Computed values

Sc5Pt4Cu [P4/mmm, no. 123] / r2SCAN / scandium 3d occupation number per atom 1.8 / occupied Sc 3d band centre relative to E_F -2.85 eV / platinum 5d occupation number per atom 9.0 / occupied Pt 5d band centre relative to E_F -3.90 eV / copper 3d occupation number per atom 9.7 / occupied Cu 3d band centre relative to E_F -3.24 eV
Cs2Ag2UTe4 [C2/m, no. 12] / r2SCAN+rVV10 / electron effective mass along b 2.4 mₑ / electron effective mass m_e* at 10° to [10−1] 2.9 mₑ / electron effective mass m_e* at 21° to [101] 12 mₑ
TlMoOI4 [C2, no. 5] / HSE06 / magnitude of the largest Mo magnetic moment within atomic spheres 0.41 Bohr magnetons
MgIn2S4 [P4122], temperature: 300 / Boltzmann equation in r2SCAN+rVV10 / mean κ_lat at room temperature obtained by solving the phonon Boltzmann equation with r2SCAN force constants 5.64 W/(m K) / r2SCAN BTE phonon thermal conductivity κ_ph in the direction of poorest heat conduction at room temperature 5.37 W/(m K) / κ_L anisotropy (max/min) at room temperature from the r²SCAN phonon BTE 1.15 / mean phonon Γ/ω (r2SCAN+vdW, 300 K) 1.8 % / relative coherence contribution to the lattice thermal conductivity at room temperature (BTE, r2SCAN) 5.21 %
GdZnAsO [P4/nmm, no. 129], temp. 600 K / r2SCAN / κ_L ∥ a (within one 100 nm grain) 3.2 W/(m K) / b-axis κ_ph within one 100 nm crystallite 3.2 W/(m K) / intragrain lattice thermal conductivity along c for a grain size of 100 nm 0.86 W/(m K)
TiW6 [R-3m, no. 166] / EAM (force field) (remark: without LO-TO splitting) / highest phonon wavenumber at q = 0 (without LO–TO splitting) 285 cm⁻¹
rock-salt GeSe, pressurized to 2 GPa / rev-vdW-DF2 / incompressibility 68 GPa [measured: GeSe (Pnma) at ambient pressure: bulk modulus 37.9 GPa]
Cs2AlP3O10 [P21/c, no. 14], temp. 300 K / r2SCAN / phononic part of the thermal conductivity 0.68 W/(m K) / κ_L (isotopically pure) 0.68 W/(m K) / lattice thermal conductivity at a grain size of 100 nm 0.64 W/(m K) / phonon thermal diffusivity 0.41 mm²/s / C_V per unit volume 1.67 MJ/(m³ K) / heat-capacity-weighted anharmonic phonon linewidth as a percentage of frequency 3.2
TbMn2O5 [Pbam] / r2SCAN+U / c-axis electron effective mass 1.8 mₑ / electron effective mass along b 24 mₑ / m_e*[100] 27 mₑ
BiNi2BP2O10 [P21/m, no. 11] / r2SCAN+U / percent expansion of the a axis for 1% volume expansion 0.38 / relative change in lattice constant b (%) for a volume expansion of 1% 0.30 / percent change in lattice parameter c per 1% change in volume 0.35
Sr2LaPtO6 [P21/c, no. 14] / r2SCAN / 4d-projected local density of states at the Fermi level per eV per strontium atom 0.060 / 5d-projected local density of states at the Fermi level per eV per lanthanum atom 0.029 / 4f-projected local density of states at the Fermi level per eV per lanthanum atom 0.036 / 5d-projected local density of states at the Fermi level per eV per platinum atom 1.41 / 2p-projected local density of states at the Fermi level per eV per oxygen atom 0.32
RbSb2O4(PO4) [C2/c, no. 15] / r2SCAN / energy separation ΔE to the next valence band 0.00 eV
ScMg2CBi [P4/mmm, no. 123] / r2SCAN / shortest Mg–C distance 2.22 Å / shortest Sc–C distance 2.31 Å / shortest Sc–Bi distance 3.15 Å
Co2Rh4GaAl [P4/mmm, no. 123] / r2SCAN / mean atomic volume 13.1 A^3/atom
KSmTe2 [R-3m], electrons / r2SCAN with spin–orbit coupling / 600 K Seebeck coefficient when doped to 1e+18 carriers per cubic centimeter -622 uV/K / 600 K Seebeck coefficient when doped to 1e+19 carriers per cubic centimeter -424 uV/K / 600 K Seebeck coefficient when doped to 1e+20 carriers per cubic centimeter -233 uV/K / 600 K Seebeck coefficient when doped to 1e+21 carriers per cubic centimeter -84 uV/K
Pd5Au4 [C2/m, no. 12] / r2SCAN / 4d-projected local density of states at the Fermi level per eV per palladium atom 1.21 / 5d-projected local density of states at the Fermi level per eV per gold atom 0.27